Computed values

crystal & space group & case & theory & remark & result & experimental value \\
\hline
calcium difluoride (CaF$_2$) & Fm-3m, No. 225 & at a pressure of 8 GPa & DFT (PBE) & - & lowest optical-branch frequency at the BZ center (negative for an imaginary mode) 290.0 1/cm; average linear thermal expansion coefficient at 300 K 12.66 ppm/°C; overall Grueneisen parameter (T = 300 K) 1.560; heat capacity at 300 K under constant pressure 65.19 J/(mol K); entropy S at T = 298.15 K 63.48 J/(mol K) & CaF2 (Fm-3m) at ambient pressure: linear thermal expansion coefficient = 19 10⁻⁶/K (293 K), standard entropy = 68.5 J/(mol K) (298 K); CaF2 (fluorite, Fm-3m) at ambient pressure: Grüneisen parameter = 1.723 (273.15 K), heat capacity = 67.03 J/(mol K) (298 K) \\
rock-salt lithium hydride (LiH) & - & - & PET-OMAD-S (machine-learned potential) & doubtful & average linear thermal expansion coefficient at 300 K 10.48 ppm/°C; overall Grueneisen parameter (T = 300 K) 0.421; heat capacity at 300 K under constant pressure 27.56 J/(mol K); entropy S at T = 298.15 K 18.658 J/(mol K) & linear thermal expansion coefficient = 35.22 10⁻⁶/K (298 K), heat capacity = 28.1 J/(mol K) (300 K), standard entropy = 20.6 J/(mol K) (cubic, 298 K) \\